Calculated properties

zinc-blende ZnPo | HSE06+D3 | volume per atom 30.4 Å³ per atom; vs experiment: volume 31.39 Å³/atom (diffraction)